According to r²SCAN+rVV10, trigonal germanium selenide (space group P3m1) has a volume of 26 Å³ per atom. When GeSe (Pnma) is measured, the volume is 22.91 Å³/atom (diffraction).

At the HSE06 level, C incorporated on the Sb sublattice in cubic ordered AlSb0.25As0.75 (space group P-43m) shows a transition level above valence band (0/-1) of 0.08 eV and a transition level below conduction band (0/-1) of 1.28 eV.

According to r2SCAN, rhombohedral CoIr2Pd (space group R-3m) has a mean interband ε2 from 800 to 2500 nm of 85.

According to r²SCAN+U, MnIn(BO3)2 (space group P-1) has a magnetic moment of 0.0 μB per atom.

According to r²SCAN+rVV10, orthorhombic Cs2AgCrS4 (space group Fddd) has a magnetic moment of 0.1 μB per atom.

At the r²SCAN+U level, Ti3O5 (space group Cmc21) shows an electron effective mass of 2.70 electron masses.

At the r²SCAN + SOC level, electrons in Bi2O2(TeO3) (space group Aem2) shows a Seebeck coefficient at 300 K (doping 1e+18 per cm³) of -494 μV/K, a Seebeck coefficient at 300 K (doping 1e+19 per cm³) of -298 μV/K, a Seebeck coefficient at 300 K (doping 1e+20 per cm³) of -122 μV/K and a Seebeck coefficient at 300 K (doping 1e+21 per cm³) of -7 μV/K.

According to r²SCAN+rVV10, monoclinic C8H12CuN4O6V2 (space group P21/c) has a site moments (Cu) of 0.65 μB.